formula, source, unit-cell volume [Å³]
"ZnIn2S4 (R3m, hexagonal axes, 21 atoms per cell, triply primitive hexagonal cell)", measured, 475.7
"C10H14MnN8O2 (P-1, 35 atoms per cell, 123 K, diffraction)", measured, 366.5
"ZrTe2 (P-3m1, Z = 1)", measured, 90.23
"La (β, fcc, Fm-3m, 4 atoms per cell, phase stable above 613 K)", measured, 149.3
"NbTe4Cl4O (P-1, Z = 4, 200 K, diffraction)", measured, 1139
"Cu2Sb (Cu2Sb type, P4/nmm, Z = 2)", measured, 96.95
"ErCrO4 (I41/amd, 24 atoms per cell, diffraction)", measured, 308.2
"Bi3Se5O14F (P21, 46 atoms per cell, 296 K, diffraction)", measured, 732.3
"LuH2 (cubic fluorite, Fm-3m, 12 atoms per cell, powder XRD)", measured, 127.4
"MgAl2O4 (fcc, Fd-3m, 56 atoms per cell, 298 K)", measured, 527.5
"Na3BN2 (P21/c, Z = 4, diffraction)", measured, 333
"YRh (Pm-3m, 2 atoms per cell, diffraction)", measured, 39.55
"KCuF3 (tetragonal perovskite, I4/mcm, 20 atoms per cell, 295 K)", measured, 269
"K2U7O22 (Pbam, Z = 2, diffraction)", measured, 978.8
"Ni2MnIn (L21, Fm-3m, Z = 4, 298 K)", measured, 223.5
"PtTe2 (trigonal 1T, P-3m1, 3 atoms per cell, single crystal, single-crystal X-ray diffraction)", measured, 73.31
"Be3Fe4Si3TeO12 (P-43n, 46 atoms per cell, diffraction)", measured, 586.1
"LaMnO3 (Pnma, Z = 4, 298 K, diffraction)", measured, 244.8
"MgCO3 (R-3c, hexagonal axes, 30 atoms per cell, diffraction)", measured, 279.1
"RhSb3 (skutterudite, Im-3, Z = 8, 298 K)", measured, 786.1
"(TaSe4)3I (P4/mnc, Z = 4)", measured, 1713
"CuH4C4N4 (P21/c, Z = 4, 203 K, diffraction)", measured, 587.9
"Nb5Pd4P4 (I4/m, Z = 2, X-ray diffraction)", measured, 386.3
"Al12Mn (1/0 cubic approximant, Im-3, 26 atoms per cell)", measured, 421.9
"CrFe2Si (Fm-3m, 16 atoms per cell, X-ray diffraction)", measured, 183.2
"C6H9O5N4Cl (P-1, Z = 2, 223 K, diffraction)", measured, 505.4
"SiC (zincblende, F-43m, 8 atoms per cell)", measured, 83.45
"MgV2O4 (spinel, Fd-3m, Z = 8)", measured, 596.5
"GeTe (Fm-3m, Z = 4, diffraction)", measured, 218.2
"Sb2Te3 (rhombohedral layered tetradymite type, R-3m, hexagonal axes, Z = 3, 300 K, hexagonal setting, powder XRD)", measured, 480.4
"CeCuSi (P63/mmc, Z = 2, diffraction)", measured, 122.6
"C10H5ClNO (P-1, 36 atoms per cell, 300 K, diffraction)", measured, 377.2